Calculated properties

B3 ZnO, at a pressure of 15 GPa
functional: PBEsol
electron band mass: 0.14 m_0
measured: ZnO (P63mc) at ambient pressure: electron mass 0.28 m_e (density-of-states)

hexagonal Ga2AuMg6 in P-62m, wavelength: 300, thickness: 10
functional: PBEsol, from the optical spectrum
free-carrier plasma energy: 5.29 eV

tetragonal OsFeO4 in I41md
functional: HSE06
maximum on-site magnetic moment: 3.97 Bohr magnetons
saturation magnetization: 0.00 T
min(E_non-FM) − E_FM: -82 meV per magnetic atom

RbKCoO3 in Ama2
functional: r2SCAN+U
density: 3.39 g/cm3

NaCl-type RbI
functional: LDA
cell volume per atom: 45 Å³ per atom
measured: volume 49.47 Å³/atom (diffraction)

cubic Li3Sb in Fm-3m, [111] axis strained by -2.25%, remaining dimensions unchanged
functional: r2SCAN
avg. NN distance r_NN: 2.759 Å
maximum distance from Sb to its first-shell neighbors: 2.818 Å

cubic Ir7Fe9 in Pm-3m
functional: PBE
cell volume per atom: 13 Å³ per atom

BeCdSSe in P3m1, -0.75% biaxial strain in the (0001) plane
functional: LDA
harmonic mean of the directional hole effective masses: 0.312 m_0